DFT results

Task: estimate the r2SCAN result for orthorhombic Sc3SiSe2 (Immm, No. 71).
Answer: Im ε_inter at ħω = 0.5 eV 4.1, Im ε_inter at ħω = 0.75 eV 3.2, Im ε_inter at ħω = 1 eV 4.3, Im ε_inter at ħω = 1.25 eV 5.6, Im ε_inter at ħω = 1.5 eV 7.4 and Im ε_inter at ħω = 2 eV 11

Q: What does r2SCAN give for hexagonal BaPd3In2 (P6/mmm, No. 191)?
A: The average volume per atom is 22 A^3/atom.

Q: What does r2SCAN + spin-orbit coupling give for orthorhombic VRh2Pt3 (Fddd, No. 70)?
A: The local orbital moment on V for spin quantisation along the a axis is 0.008 μB.

Q: What does r2SCAN + spin-orbit coupling give for trigonal Na3AlV2O8 (P-3m1, No. 164)?
A: The valence-band spin-splitting energy is 0.00 meV, the VB spin-splitting coefficient α is 0.00 eV Å, the CB spin splitting is 0.00 meV and the conduction band spin splitting parameter α_c is 0.00 eV Å.

In experiments on TiOBr (Pmmn), the optical gap is 2.0 eV (roughly, between 4 and 300 K, by optical transmittance, on a single crystal).
Q: What does B3LYP give for orthorhombic titanium oxybromide (TiOBr) (Pmmn, No. 59) (remark: it relaxed far from the starting structure)?
A: The theoretical minimum direct band gap is 2.57 eV.

In experiments on ZrV2 (Fd-3m), the volume is 17.15 Å³/atom (diffraction).
Task: estimate the r2SCAN result for C15 ZrV2.
Answer: average volume per atom 17 A^3/atom

Q: What does r2SCAN give for orthorhombic Ba4PdSi3 (Pmm2, No. 25)?
A: The mean Ba Bader volume is 31.3 Å3, the mean Pd Bader volume is 32.6 Å3 and the mean Si Bader volume is 32.6 Å3.

Task: estimate the r2SCAN result for Ba8Pt2AuIn (P2/m).
Answer: PDOS(E_F) of barium 5d orbitals per eV per atom of Ba 0.75, PDOS(E_F) of platinum 5d orbitals per eV per atom of Pt 0.040, PDOS(E_F) of gold 5d orbitals per eV per atom of Au 0.024, PDOS(E_F) of indium 5s orbitals per eV per atom of In 0.072 and PDOS(E_F) of indium 5p orbitals per eV per atom of In 1.28

Q: What does PBEsol give for V4Ga2CN (P-3m1)?
A: The intrinsic resistivity at 300 K is 22 μΩ cm.

Task: estimate the PBEsol result for orthorhombic Cd2HgZnTe4 (Amm2, No. 38) (remark: doubtful: the gap is so narrow that the bands may be inverted).
Answer: average electron effective mass 0.03 m₀

Q: What does HSE06 give for hexagonal magnesium boron nitride (Mg3BN3) (P63/mmc, No. 194)?
A: The optical permittivity ε_opt is 3.71, the refr. index is 1.93, the refractive index anisotropy (Δn) is 0.213, the sub-bandgap reflectance is 0.100 and the electronic polarisability is 9.81 Å³ per formula unit.

Task: estimate the r2SCAN with HSE06 band edges result for Ca_{Ga} in monoclinic Ca3Ga2P4 (C2/c, No. 15) (optimal growth conditions for forming the defect).
Answer: E_f(q = +1, E_F = E_VBM) 2.75 eV, E_f(q = 0, E_F = E_VBM) 1.99 eV and E_f(q = -1, E_F = E_VBM) 2.01 eV

Task: estimate the r2SCAN + spin-orbit coupling result for holes in trigonal zirconium tungstate (ZrW2O8) (P-3m1, No. 164).
Answer: maximum power factor divided by relaxation time at 300 K 24 ×10¹⁰ W/(m K² s), maximum power factor divided by relaxation time at 600 K 30 ×10¹⁰ W/(m K² s) and maximum power factor divided by relaxation time at 900 K 30 ×10¹⁰ W/(m K² s)

Q: What does OFR2 give for tetragonal Pt12GaSn3 (P4/mmm, No. 123)?
A: The DOS near E_F (about ±0.4 eV) is 0.396 states/eV per atom.

Q: What does r2SCAN give for cubic CaPd3S4 (Pm-3n, No. 223)?
A: The bulk elastic modulus is 106 GPa.

Q: What does r2SCAN+U+rVV10 give for triclinic CrSO4·5H2O (P-1, No. 2)?
A: The C24 is 2.9 GPa, the C25 is -4.3 GPa, the C26 is 1.7 GPa, the C34 is 0.1 GPa, the C35 is -2.7 GPa and the C36 is -1.5 GPa.

Task: estimate the r2SCAN result for Ba2AgAu2 (C2/m).
Answer: hyperbolic window width 0.00 eV and avg. Im ε_inter for λ from 800 to 2500 nm 28

Task: estimate the MS2 result for γ-InSe (R3m).
Answer: average volume per atom 31 A^3/atom

Task: estimate the r2SCAN+rVV10 result for the orthorhombic MoO3(100)/orthorhombic Sr2PdO3(001) interface.
Answer: separation work 0.778 J/m^2, shortest nearest-neighbor distance across the interface 2.58 Å and interface dipole 3.29 eV

Q: What does HISS give for Bi2Sb4Se3Te6 (P3m1)?
A: The theoretical max. energy gap near E_F is 0.450 eV and the theoretical E_gap (HOMO-LUMO) is 0.450 eV.

Q: What does r2SCAN give for MgNiAl4 (Cmcm)?
A: The L* value is 87, the a* is 0.00, the b* coordinate in CIELAB colour space is -1 and the C* value in CIELAB color space is 1.

Task: estimate the r2SCAN result for Ba2Ge (Pnma).
Answer: average phonon frequency of the Ba atoms 68 cm-1 and average phonon frequency of the Ge atoms 102 cm-1

Task: estimate the r2SCAN result for triclinic Ga4Se3S5 (P1, No. 1) ((001) biaxial strain, ε = -2.4%).
Answer: wavenumber of the lowest-lying optical phonon at the Brillouin zone centre (negative if imaginary) 53.35 cm-1, ε_∞ (isotropic average) 6.337 and direction-averaged n(0) 2.517

When unstrained SiC (phase not stated) is measured, the static permittivity is 10.03.
Task: estimate the PBEsol result for 27R-silicon carbide (+1.6% biaxial strain in (0001), no Poisson relaxation).
Answer: static dielectric constant ε_0 11